Q: What does r²SCAN+rVV10 give for scheelite-type potassium pertechnetate?
A: The V/N is 16.2 Å3/atom.
Experimentally, it has a volume of 16.99 Å³/atom (diffraction).

Task: estimate the DFT-r2SCAN result for SrCu2Ga2 [I4/mmm].
Answer: V/N 18.8 Å3/atom

Task: estimate the DFT-r2SCAN result for Cr1 O6 Se1 Sr1 [C2].
Answer: electron effective mass 23.00 mₑ

Q: What does r²SCAN with HSE06 band edges give for a Cl_O center in xenotime yttrium orthophosphate?
A: The 0–0 transition energy for hole capture starting from charge state -1 is 4.11 eV, the structural relaxation energy after a defect of charge -1 captures a hole is 1.84 eV, the average phonon energy for hole capture in charge state -1 is 73 meV, the Huang–Rhys factor (lower bound) for hole capture in the -1 charge state is 25.2, the crossing-point barrier for nonradiative multiphonon hole capture by the center in charge state -1 is 0.70 eV and the luminescence peak if a centre of charge -1 captures a hole radiatively is 2.27 eV.